Formula	Space group	System	measured	Functional	Phonon-limited basal-plane resistivity at 300 K [uOhm cm]	Phonon-limited resistivity along the c axis at 300 K [uOhm cm]	Electron-phonon coupling constant λ	Conduction-electron mean free path at 300 K [nm]
BaAlSi	P-6m2	-	-	r²SCAN	57.49	221.3	0.761	3.084
NaCl-type InTe	-	-3% biaxial strain in the (111) plane	unstrained InTe (cubic rocksalt, Fm-3m): electron–phonon coupling constant = 0.63 (by McMillan's formula, specific heat with McMillan formula)	PBEsol	17.49	15.47	0.622	7.144
PtRu3	P-6m2	-	-	PBEsol	8.444	16.30	0.381	6.891
NbN	P-62m	-	NbN (Fm-3m): electron–phonon coupling constant = 0.906 (by McMillan's formula); NbN (phase not stated): resistivity = 78 μΩ cm	PBEsol	15.40	16.73	0.160	22.65